DFT results

## LiNbPt6 [P4/mmm]
r2SCAN meta-GGA results
mean Li Bader volume: 3.0 Å³
mean Nb Bader volume: 11.3 Å³
mean Pt Bader volume: 17.5 Å³

## monoclinic HgAsBr [P2₁/m]
r2SCAN+rVV10 shifted to the HSE06 gap results
calculated excess of the optical onset over the energy gap: 0.21 eV
direct absorption onset at α = 10 μm⁻¹: 2.89 eV
direct-transition absorption coefficient α(589 nm): 1.7 per μm
ideal solar conversion efficiency of a 0.5 micron thick PV cell without phonon-assisted absorption: 18.6 %

## trigonal Ti₅Ag₃Ga₂ [P3m1]
PET-OMat-S (machine-learned potential) results
lowest zone-center optical phonon frequency (negative if imaginary): 29.34 cm^-1

## monoclinic K₂PbSTe [P2₁/m], [100], [010] shear strain component = +3.6%
r2SCAN meta-GGA results
⟨d_NN⟩: 2.893 Å
d_min(Pb–first shell): 2.564 Å
longest center-to-vertex distance in the Pb coordination polyhedron: 2.564 Å

## NiPdGaF6 [C2/c]
r2SCAN+U results
max. phonon frequency: 560 cm^-1
maximum longitudinal phonon frequency at the Gamma point: 560 cm^-1
arithmetic mean of the phonon frequencies: 274 cm^-1
Debye temperature θ_D from the average phonon frequency: 525 K
largest gap in the phonon spectrum: 27 cm^-1
zero-point vibrational energy (ZPVE): 50.9 meV atom⁻¹

## tetragonal VNi₂ [I4/mmm]
HSE06 hybrid DFT results
V/N: 11.2 Å³/atom
measured: VNi2 (Immm): volume 11.57 Å³/atom (diffraction)

## cubic Sc₂AgSn [Fm3̄m]
r2SCAN meta-GGA results
spontaneous magnetization: 0.16 T
spin polarization at the Fermi level: 20 %

## cubic V₆PtIn [Pm3̄]
r2SCAN meta-GGA results
In 5p PDOS per atom integrated over occupied states: 2.8
barycentre of the filled part of the In 5p band referenced to the Fermi energy: -3.03 eV

## NiAs-type manganese monotelluride
r2SCAN meta-GGA results
main component V_zz of the EFG tensor at Mn: -0.39 ×10²¹ V/m²
Mn quadrupolar asymmetry parameter η_Q: 0.00
magnitude of the Mn quadrupole coupling constant: 3.09 MHz
Mn NQR frequency ν_NQR (highest line): 0.927 MHz
main component V_zz of the EFG tensor at Te: -4.17 ×10²¹ V/m²
Te quadrupolar asymmetry parameter η_Q: 0.00

## cubic aluminium nitride [F4̄3m], uniaxial [110] strain of -2%
r2SCAN meta-GGA results
lowest zone-center optical phonon frequency (negative if imaginary): 663.8 cm^-1
⟨ε_∞⟩: 4.243
directionally averaged long-wavelength refractive index: 2.060
measured: unstrained AlN (wurtzite, P63mc): refractive index 2.15 (300 K, infrared); unstrained AlN (zinc blende, F-43m): electronic permittivity 4.2

## Hf–Si–O glass (16.7 at.% Hf, 16.7 at.% Si and 66.7 at.% O), P_{Hf} center, site-to-site average
r2SCAN meta-GGA results
remark: the same calculation in HSE06 failed its lab check; a learned potential made the glass
transition level ε(+/0) measured from the VBM: 3.79 eV
transition level ε(0/-) measured from the VBM: 1.97 eV
transition level ε(+/-) measured from the VBM: 2.88 eV

## tetragonal Nb₂Ge [I4/mcm], Hf_{Nb} center, 1 in every 16 substituted
r2SCAN+SOC results
substitutional energy: -0.47 eV

## rhombohedral RbLiB₂Br₈ [R3̄]
r2SCAN+rVV10 results
Rb 4p PDOS per atom integrated over occupied states: 6.0
Rb 4p-band center vs. VBM (occupied states): -9.16 eV
B 2p PDOS per atom integrated over occupied states: 2.2
Br 4p PDOS per atom integrated over occupied states: 5.3
Br 4p-band center vs. VBM (occupied states): -1.63 eV

## monoclinic Ru₂Co [C2/c]
PBEsol+DMFT results
largest persistent d-electron local moment in the paramagnet: 0.396 Bohr magnetons
largest instantaneous d-shell magnetic moment: 1.574 Bohr magnetons
mass enhancement m*/m: 1.482

## monoclinic SrZnTeO₅ [C2/c]
r2SCAN meta-GGA results
lowest zone-center optical phonon frequency (negative if imaginary): 52.79 cm^-1

## PbFCl-type calcium hydride bromide, calculated at 600 K
r2SCAN+rVV10 results
median group velocity v_g of the heat carriers in the direction of maximum thermal conductivity: 2.0 km s⁻¹
τ_median of heat carriers along the axis of largest κ: 2.8 ps